- 3R-MoS₂ (R3m), P = 1 GPa: PET-MAD-S 1.6+D3(BJ) (machine-learned potential) average volume per atom 17.4 A^3/atom [experiment: MoS2 (R3m) at ambient pressure: volume = 17.73 Å³/atom (diffraction)]
- SO3 (P21/c): r²SCAN+rVV10 average volume per atom 12.7 A^3/atom [experiment: volume = 13.78 Å³/atom (diffraction)]
- CsSr2PaO5 (Immm): r2SCAN average volume per atom 18.8 A^3/atom
- AgIn3TeSe4 (P1): r²SCAN+rVV10 average volume per atom 29.2 A^3/atom